DFT-r2SCAN gives Y₂Pt₄InGe₃ (P4̄m2) a volume of 19.0 Å³/atom.
r²SCAN+U gives Sr₃Mn₂UO₉ (P3̄m1) a volume of 13.2 Å³/atom.
DFT-r2SCAN gives Ce₂PuN₄ (Pbam) a volume of 15.2 Å³/atom.
DFT-r2SCAN gives HoFe5P3 (Pnma) a volume of 13.2 Å³/atom.
DFT-r2SCAN predicts that K₂ZnO₂ (Ibam) has a volume of 16.7 Å³/atom.
DFT-PBEsol gives PtLi₈ (I4/mmm) ((001) biaxial strain, ε = -1.2%) a volume of 16.5 Å³/atom.
DFT-r2SCAN gives Sc₃RhO (Cmcm) a volume of 16.1 Å³/atom.
DFT-r2SCAN gives NbV₅Mn₆ (Cmmm) a volume of 13.6 Å³/atom.
DFT-r2SCAN gives HgSbF6 (P42/mcm) a volume of 16.2 Å³/atom.
DFT-PBEsol predicts that GdSi (gadolinium monosilicide) (Pnma) has a volume of 21.6 Å³/atom. Experimentally, it has a volume of 22.12 Å³/atom (diffraction).
BLYP gives TaCo₂B₄ (Immm) a volume of 8.8 Å³/atom.
r²SCAN+rVV10 gives KBaPSe₄ (Pnma) a volume of 30.9 Å³/atom. Measurements on it find a volume of 30.97 Å³/atom (diffraction).
PET-OMat-S (machine-learned potential) predicts that PbMgSeTe (P4mm) has a volume of 29.6 Å³/atom.
r²SCAN+D3(BJ) gives HfNb₂O₄ (I4₁/amd) (remark: doubtful: this method may have relaxed the cell to another structure than the given one) a volume of 11.0 Å³/atom.
MS0 predicts that MgO (magnesium monoxide) (Cmc2₁) has a volume of 11.8 Å³/atom. Experiment gives MgO (Fm-3m) a volume of 9.35 Å³/atom (300 K, diffraction).
DFT-r2SCAN gives Sr₂NiIrIn₄ (Amm2) a volume of 23.9 Å³/atom.